{"compound": "TaP", "space_group": "P-6m2", "method": "r2SCAN", "shear modulus G [GPa]": 132, "elastic modulus [GPa]": 329, "Poisson ratio (ν)": 0.24, "D_calc [g/cm³]": 11.1, "incompressibility K [GPa]": 206, "universal elastic anisotropy (AU)": 0.79, "experiment": "TaP (I41md): bulk modulus = 225 GPa (synchrotron XRD in a diamond anvil cell); TaP (tetragonal, I41md): density = 11.15 g/cm³ (theoretical density)"}
{"compound": "intermetallic Zr2RhAl3", "space_group": "R-3m, No. 166", "method": "r2SCAN", "shear modulus G [GPa]": 90.1, "elastic modulus [GPa]": 224, "Poisson ratio (ν)": 0.24, "D_calc [g/cm³]": 5.94, "incompressibility K [GPa]": 143, "universal elastic anisotropy (AU)": 0.01}
{"compound": "Li4OsO5 (lithium osmium oxide)", "space_group": "I4/m, No. 87", "method": "r2SCAN", "shear modulus G [GPa]": 72, "elastic modulus [GPa]": 171}
{"compound": "ordered BaHf0.75Ti0.25O3", "space_group": "Amm2, No. 38", "method": "r2SCAN", "shear modulus G [GPa]": 103, "elastic modulus [GPa]": 253, "Poisson ratio (ν)": 0.23, "D_calc [g/cm³]": 7.72, "incompressibility K [GPa]": 157, "universal elastic anisotropy (AU)": 0.01}
{"compound": "europium hexaboride", "space_group": "Pm-3m, No. 221", "method": "r2SCAN", "shear modulus G [GPa]": 116, "elastic modulus [GPa]": 279, "Poisson ratio (ν)": 0.20, "D_calc [g/cm³]": 5.03, "incompressibility K [GPa]": 157, "universal elastic anisotropy (AU)": 1.7, "experiment": "density = 4.94 g/cm³ (300 K, pycnometric), bulk modulus = 157 GPa (single crystal, 298 K, X-ray compression)"}
{"compound": "NiPdAu2O4", "space_group": "C2/m", "method": "r²SCAN+U", "shear modulus G [GPa]": 48.1, "elastic modulus [GPa]": 131, "Poisson ratio (ν)": 0.37, "D_calc [g/cm³]": 10.4, "incompressibility K [GPa]": 152, "universal elastic anisotropy (AU)": 1.4}
{"compound": "intermetallic CoIr", "space_group": "P4/mmm, No. 123", "method": "r2SCAN", "shear modulus G [GPa]": 146, "elastic modulus [GPa]": 368}
{"compound": "PtS2Cl2", "space_group": "C2/m, No. 12", "method": "r²SCAN+rVV10", "shear modulus G [GPa]": 24.7, "elastic modulus [GPa]": 61.5, "Poisson ratio (ν)": 0.24, "D_calc [g/cm³]": 5.29, "incompressibility K [GPa]": 29.2, "universal elastic anisotropy (AU)": 5.1}
{"compound": "intermetallic DyTl", "space_group": "Pm-3m, No. 221", "method": "r2SCAN", "shear modulus G [GPa]": 19.6, "elastic modulus [GPa]": 53.2, "Poisson ratio (ν)": 0.36, "D_calc [g/cm³]": 11.4, "incompressibility K [GPa]": 61.9, "universal elastic anisotropy (AU)": 3.2}
{"compound": "intermetallic Pd7In", "space_group": "I4/mmm, No. 139", "method": "r2SCAN", "shear modulus G [GPa]": 40.7, "elastic modulus [GPa]": 113, "Poisson ratio (ν)": 0.39, "D_calc [g/cm³]": 11.6, "incompressibility K [GPa]": 173, "universal elastic anisotropy (AU)": 3.6}
{"compound": "BaAgF4 (barium silver fluoride)", "space_group": "C2/c, No. 15", "method": "r2SCAN", "shear modulus G [GPa]": 13.4, "elastic modulus [GPa]": 35.2, "Poisson ratio (ν)": 0.31, "D_calc [g/cm³]": 5.45, "incompressibility K [GPa]": 24.2, "universal elastic anisotropy (AU)": 5.0}
{"compound": "intermetallic Sr2Zn5Ga", "space_group": "Cmcm, No. 63", "method": "r2SCAN", "shear modulus G [GPa]": 25.0, "elastic modulus [GPa]": 64.2, "Poisson ratio (ν)": 0.28, "D_calc [g/cm³]": 5.51, "incompressibility K [GPa]": 49.3, "universal elastic anisotropy (AU)": 0.14}
{"compound": "Mg3WN3 (magnesium tungsten nitride)", "space_group": "Cmcm, No. 63", "method": "r2SCAN", "shear modulus G [GPa]": 95.6, "elastic modulus [GPa]": 236, "Poisson ratio (ν)": 0.23, "D_calc [g/cm³]": 6.17, "incompressibility K [GPa]": 143, "universal elastic anisotropy (AU)": 0.54}
{"compound": "Ni5SnAs2 (nickel tin arsenide)", "space_group": "Immm, No. 71", "method": "r2SCAN", "shear modulus G [GPa]": 56.3, "elastic modulus [GPa]": 151, "Poisson ratio (ν)": 0.34, "D_calc [g/cm³]": 8.70, "incompressibility K [GPa]": 162, "universal elastic anisotropy (AU)": 0.16}
{"compound": "Sc2PdGe2 (scandium palladium germanide)", "space_group": "P4/mbm, No. 127", "method": "r2SCAN", "shear modulus G [GPa]": 63.2, "elastic modulus [GPa]": 160, "Poisson ratio (ν)": 0.27, "D_calc [g/cm³]": 6.35, "incompressibility K [GPa]": 114, "universal elastic anisotropy (AU)": 0.26}
{"compound": "intermetallic Ti3Ni2Zn3", "space_group": "P-62m, No. 189", "method": "r2SCAN", "shear modulus G [GPa]": 56, "elastic modulus [GPa]": 149}
{"compound": "Na3Li4Ag2As3 (sodium lithium silver arsenide)", "space_group": "Cc, No. 9", "method": "r²SCAN+rVV10", "shear modulus G [GPa]": 26, "elastic modulus [GPa]": 65}
{"compound": "TaIrB3 (tantalum iridium boride)", "space_group": "Cmcm, No. 63", "method": "r2SCAN", "shear modulus G [GPa]": 160, "elastic modulus [GPa]": 412, "Poisson ratio (ν)": 0.29, "D_calc [g/cm³]": 14.1, "incompressibility K [GPa]": 328, "universal elastic anisotropy (AU)": 0.07}
{"compound": "intermetallic Mg2PdGa3", "space_group": "P63/mmc, No. 194", "method": "r2SCAN", "shear modulus G [GPa]": 37.1, "elastic modulus [GPa]": 97.8, "Poisson ratio (ν)": 0.32, "D_calc [g/cm³]": 6.00, "incompressibility K [GPa]": 88.4, "universal elastic anisotropy (AU)": 0.26}
{"compound": "SrIr2Zn3", "space_group": "Cmcm", "method": "r2SCAN", "shear modulus G [GPa]": 32.3, "elastic modulus [GPa]": 87.5, "Poisson ratio (ν)": 0.36, "D_calc [g/cm³]": 9.96, "incompressibility K [GPa]": 98.5, "universal elastic anisotropy (AU)": 2.6}
{"compound": "BaFeF4 (barium iron fluoride)", "space_group": "Cmc21, No. 36", "method": "r²SCAN+U", "shear modulus G [GPa]": 24.3, "elastic modulus [GPa]": 64.0, "Poisson ratio (ν)": 0.32, "D_calc [g/cm³]": 4.88, "incompressibility K [GPa]": 55.4, "universal elastic anisotropy (AU)": 0.68, "experiment": "density = 4.74 g/cm³"}
{"compound": "MgFeO(BO3) warwickite", "method": "r²SCAN+U", "shear modulus G [GPa]": 76.0, "elastic modulus [GPa]": 196, "Poisson ratio (ν)": 0.29, "D_calc [g/cm³]": 3.81, "incompressibility K [GPa]": 155, "universal elastic anisotropy (AU)": 0.61}
{"compound": "Sc4Hf3TaN8 (scandium hafnium tantalum nitride)", "space_group": "R-3m, No. 166", "method": "r2SCAN", "shear modulus G [GPa]": 186, "elastic modulus [GPa]": 448, "Poisson ratio (ν)": 0.20, "D_calc [g/cm³]": 9.26, "incompressibility K [GPa]": 252, "universal elastic anisotropy (AU)": 0.04}
{"compound": "Cu3Au-type VIr3", "method": "r2SCAN", "shear modulus G [GPa]": 234, "elastic modulus [GPa]": 574}